Al3AsTe2 in C2/m, monoclinic | PBEsol | density of states within about 0.4 eV of the Fermi level: 0.265 states/eV per atom | highest zone-centre vibration of the computed cell: 303.2 cm⁻¹
SrRhAuGa2 in Cmme, orthorhombic, Pd_Rh, 1 out of 6 | PBEsol | density of states within about 0.4 eV of the Fermi level: 0.417 states/eV per atom
CaIn2P2 (0001)/SrMg2Bi2 (0001) stack | r2SCAN+rVV10 | work of separation: 0.99 J/m² | shortest distance across: 2.83 Å | interface dipole: 0.86 eV
SrFe2HfO6 in P-6m2, hexagonal | PBEsol | calculated band gap: 0.0 eV
Mg3IrPd2In3 in P-62m, hexagonal | r2SCAN | energy of formation: -0.5 eV/atom
K3Y3TcO8 in R-3m, rhombohedral | r2SCAN | distance to the next valence band of its spin: 0.08 eV
UTcC2 in Pnma, orthorhombic, (001) surface, 11.0 Å thick | r2SCAN+D3(BJ) | density of states within about 0.2 eV of the Fermi level: 1.273 states/eV per atom
MnAl5 in P-62m, hexagonal, (21-30) surface | r2SCAN | surface energy: 1.1 J/m2
scandium(III) telluride in P-31c, trigonal, at a temperature of 600 K | r2SCAN+rVV10 | cubic forces at classical thermal displacements percent of harmonic: 27 | four phonon percent of heat carrying phonons scattering: 8
Rb2TiTeO6 in R3, rhombohedral, temperature: 300, carriers: holes, doping: 19 | r2SCAN | mobility of holes at 300 K by AMSET along the second-best axis: 0.0 cm²/(V s) | share of polar phonons in the pure crystal's scattering of holes at 300 K: 71 % | rate at which polar phonons scatter holes in the pure crystal at 300 K: 217.7 per ps | mobility with 10¹⁹ holes per cm³ at 300 K by AMSET: 0.0 cm²/(V s) | conductivity with 10¹⁹ holes per cm³ at 300 K by AMSET: 1 S/cm | peak power factor with holes at 300 K by AMSET along the best axis: 3.2 μW/(cm K²)
LiSbF6 in R-3, W on Sb's site | r2SCAN with HSE06 band edges (remark: further charges may be stable) | emission width at 300 K (hole capture at charge 0): 0.84 eV
C3H6N8O in P2_1/c, monoclinic, 1 GPa | PET-OMat-S+D3(BJ) (machine-learned potential) | volume: 9 Å³/atom; vs experiment: C3H6N8O (P21/c) at ambient pressure: volume = 9.62 Å³/atom (116 K, diffraction)
MoIrB in Pnma, orthorhombic, (011) surface | r2SCAN | surface energy: 2.5 J/m2
amorphous Zr0.6Ga0.4O1.1N0.47/4H-SiC interface | dielectric-dependent PBE0 (remark: a learned potential made the glass) | calculated insulator gap: 4.064 eV
germanium ditelluride in I-42d, tetragonal, temperature: 300 | Boltzmann equation in r2SCAN | mean lattice thermal conductivity at 300 K by the Boltzmann equation in r2SCAN: 1.48 W/(m K) | lattice thermal conductivity in its worst direction at 300 K by the Boltzmann equation in r2SCAN: 1.27 W/(m K) | ratio of the best direction's lattice thermal conductivity to the worst's at 300 K by the Boltzmann equation in r2SCAN: 1.50 | mean width of the phonons, as a share of their frequency, in r2SCAN at 300 K: 1.4 % | share of the lattice thermal conductivity that is tunnelling between modes in r2SCAN at 300 K: 3.00 %
Rb2PtI4 in I4/mmm, tetragonal | r2SCAN+rVV10 | mean electron mass: 0.66 m_e
MgCrPd6 in P4/mmm, tetragonal | r2SCAN with spin–orbit coupling | magnetic anisotropy constant: -0.22 MJ/m³ | magnetic anisotropy energy: -0.16 meV per magnetic atom
LaCuO2 (11-20)/hexagonal CdS (10-10) | r2SCAN+rVV10 with HSE06 band edges | valence offset (film less substrate): -0.03 eV | conduction offset (film less substrate): 1.60 eV
Na3In3RhO8 in R-3m, rhombohedral | r2SCAN | quadrupole coupling size (In): 155 MHz | highest NQR line (In): 25.7 MHz | field gradient Vzz (Rh): 20.1 ×10²¹ V/m² | field gradient's asymmetry (Rh): 0.00
Ge2VO6 in C2/c, monoclinic | r2SCAN+U | net moment: 0.1 μB/atom
Hf2ScN in P6_3/mmc, hexagonal, -3% (10-10) biaxial strain | PET-MAD-S 1.6 (machine-learned potential) | energy relative to the unstrained cell: 27.17 meV/atom | mean in-plane stress, positive in tension: -8.462 GPa
Sc3Co2Zn in P4/mmm, tetragonal, ferromagnetic | HSE06 | density of states within about 0.4 eV of the Fermi level: 0.422 states/eV per atom | spin polarisation near the Fermi level: 33.65 % | largest spin moment on one atom: 1.583 μB
Lu2Co3NiSi4 in I2_12_12_1, orthorhombic | PET-OMat-S (machine-learned potential) | transverse speed of sound in a polycrystal: 3.209 km/s | elastic Debye temperature: 437.7 K
wurtzite GaN in P63mc, Cd on Ga's site next to Si on Ga's site | HSE06 | binding energy (positive if they attract) (Fermi level at the valence band's top): 0.25 eV | binding energy (positive if they attract) (Fermi level at mid-gap): 0.62 eV | binding energy (positive if they attract) (Fermi level at the conduction band's bottom): 0.62 eV | binding energy (positive if they attract) (between neutral defects): 3.35 eV
K3GaH2F4 in C2/m, monoclinic | r2SCAN+rVV10 | calculated smallest direct gap: 6.438 eV
Mg2IrAu in Fm-3m, cubic | r2SCAN | unscreened plasma energy of free electrons: 6.73 eV | lowest plasmon: 14.90 eV | plasmonic quality −ε1/ε2 at 633 nm: 0.79 | sunlight absorbed by an opaque piece: 28 % | daylight through a 10 nm film: 31 % | mean interband ε2 from 800 to 2500 nm: 31
calcium metagermanate in I4/mcm, tetragonal | B3PW91 | calculated band gap: 3.8 eV
Hf4ZnGa3 in Pmm2, orthorhombic | r2SCAN | energy of formation: -0.5 eV/atom
MgMnF6 in R-3, rhombohedral | r2SCAN+U | rms displacement along one axis at 298 K (Mg): 0.086 Å | rms displacement along one axis at 298 K (Mn): 0.075 Å | rms displacement along one axis at 298 K (F): 0.107 Å
Sc6NiTe2 in P-62m, hexagonal | r2SCAN+rVV10 | volume: 21 Å³/atom
SmPdSb2 in P4/nmm, tetragonal | r2SCAN | states at Fermi level with spin-orbit coupling: 0.60 per eV per atom
C18H15NO3 in P-1, triclinic | r2SCAN+rVV10 shifted to the HSE06 gap | onset of direct absorption at 1 per μm: 3.46 eV | calculated onset above band gap: 0.10 eV | onset of direct absorption at 10 per μm: 3.62 eV | direct absorption at 589 nm: 0.00 per μm | efficiency of an ideal solar cell 0.5 μm thick by direct absorption: 1.5 %